Calculated properties

Br4I2Sr [I4/mcm] by r2SCAN+rVV10 → density 4.33 g/cm³, cohesive energy 2.54 eV/atom
η-Fe3Mo3N [Fd-3m] by DFT-r2SCAN → plasma frequency 2.23 eV, rms Fermi velocity 1.72 ×10⁵ m/s, resistivity times mean free path 19.3 ×10⁻¹⁶ Ω m², spin polarisation of current -33 %
La4O4SSe2 [Amm2], mobile electrons by HSE06 + SOC → Seebeck coefficient at 900 K (doping 1e+18 per cm³) -648 μV/K, Seebeck coefficient at 900 K (doping 1e+19 per cm³) -451 μV/K, Seebeck coefficient at 900 K (doping 1e+20 per cm³) -260 μV/K, Seebeck coefficient at 900 K (doping 1e+21 per cm³) -96 μV/K
BBr2O3RbZn2 [R32] by DFT-r2SCAN → shear modulus 13.0 GPa, Young's modulus 34.8 GPa, Poisson ratio 0.34, density 3.42 g/cm³, hydrostatic bulk modulus 30.0 GPa, universal anisotropy index 3.6
O4VZr [C2/m], calculated at 600 K by r2SCAN+U → cubic forces at classical thermal displacements percent of harmonic 21, four phonon percent of heat carrying phonons scattering 21, tunnelling percent of conductivity 23
zinc-blende SiGe [F-43m], P on Si's site next to a vacancy of Si, an ordered alloy by DFT-r2SCAN (remark: P_Si–v_Si(+1) can rearrange into a lower defect; P_Si–v_Si can rearrange into a lower defect; at or just beyond a band edge in HSE06) → transition level above valence band (+2/+1) -0.23 eV
CaF6Te [C2/m] by DFT-r2SCAN → electron density of states mass 2.7 m_e, effective density of conduction states at 300 K 1.1e+20 per cm³, distance to the next conduction band 0.29 eV, hole mass 2.1 m_e, hole density of states mass 4.0 m_e, effective density of valence states at 300 K 2e+20 per cm³
BrNO3 [P2_12_12_1] by r2SCAN and r2SCAN+rVV10 (remark: signs depend on the cell's orientation) → electrons' part of the Pockels coefficient (r41) -0.29 pm/V, electrons' part of the Pockels coefficient (r52) -0.28 pm/V, electrons' part of the Pockels coefficient (r63) -0.69 pm/V
Nb2WTe4Se2 [R3m] by r2SCAN+rVV10 → electrons per atom (filled shells, Nb 4d) 4.3, band centre from the Fermi level (filled shells, Nb 4d) -2.22 eV, electrons per atom (filled shells, W 5d) 4.9, band centre from the Fermi level (filled shells, W 5d) -3.20 eV, electrons per atom (filled shells, Te 5s) 1.8, band centre from the Fermi level (filled shells, Te 5s) -11.08 eV
HfMgO6Sc2 [R3], mobile electrons by r2SCAN + SOC → highest power factor over relaxation time (300 K) 33 ×10¹⁰ W/(m K² s), highest power factor over relaxation time (600 K) 50 ×10¹⁰ W/(m K² s), highest power factor over relaxation time (900 K) 56 ×10¹⁰ W/(m K² s)
BaSn4 [I4/mmm] by DFT-r2SCAN → field gradient Vzz (Ba) -5.96 ×10²¹ V/m², field gradient's asymmetry (Ba) 0.00, quadrupole coupling size (Ba) 34.0 MHz, highest NQR line (Ba) 17.0 MHz
ZrN(100) (Fm-3m) on ScAlN2(010) (Pmc2_1) [wurtzite (10-10)] by r2SCAN+rVV10 → shortest distance across 2.36 Å, interface dipole 0.38 eV
MgZr3 [I4/mmm], (001)-plane biaxial strain: -1.5% by DFT-r2SCAN → volume 22.1 Å³ per atom
Fe7(P6TeO24)(PO4)6 [P1] by r2SCAN+U → formation energy -1.89 eV per atom
GaAs0.5625Sb0.4375/In0.5Ga0.5P heterostructure on GaAs(001) by HSE06 + SOC → electron barrier from the first layer into the second 0.0290 eV, hole barrier from the first layer into the second 1.05 eV, calculated first layer's gap 0.866 eV, calculated second layer's gap 1.94 eV
crystalline W3TiN4 on top of amorphous HfSiO4, with 4.5 O/nm² at the interface by DFT-r2SCAN (remark: a learned potential made the glass; this method failed its lab check) → effective work function 5.109 eV
shandite Rh3S2Tl2 by DFT-r2SCAN → resistivity at 300 K 91.0 μΩ cm
ordered ZnSe0.8S0.2 [R3m] by r2SCAN + SOC → valence spin splitting 0.00 meV, conduction spin splitting 0.00 meV
Au2Y6Zn [Immm] by DFT-r2SCAN → resistivity times mean free path along worst axis 47.9 ×10⁻¹⁶ Ω m²
Co2Ge2U [I4/mmm] by DFT-r2SCAN → electrons per atom (filled shells, U 6d) 2.8, band centre from the Fermi level (filled shells, U 6d) -3.08 eV, electrons per atom (filled shells, U 5f) 2.9, band centre from the Fermi level (filled shells, U 5f) -0.81 eV, electrons per atom (filled shells, Co 3d) 7.9, band centre from the Fermi level (filled shells, Co 3d) -2.05 eV
CdBiSb [P1] by r2SCAN+rVV10 → elastic constant (C44) 10.9 GPa, elastic constant (C66) 2.0 GPa, elastic constant (C16) -0.2 GPa, elastic constant (C24) -1.3 GPa
Sc5MgAg4 [P4/mmm] by DFT-r2SCAN → interband ε2 (0.5 eV) 53, interband ε2 (0.75 eV) 22, interband ε2 (1 eV) 13, interband ε2 (1.25 eV) 12, interband ε2 (1.5 eV) 11, interband ε2 (2 eV) 8.3
CaPbSr [Pnma], +3.6% shear deformation between [010] and [001] by DFT-PBEsol → calculated smallest direct gap 0.278 eV
φ-AgIn2, uniaxially strained by +0.5% along [110] by DFT-PBEsol → volume 21.8 Å³ per atom [observed: unstrained AgIn2 (I4/mcm): volume = 22.17 Å³/atom (diffraction)]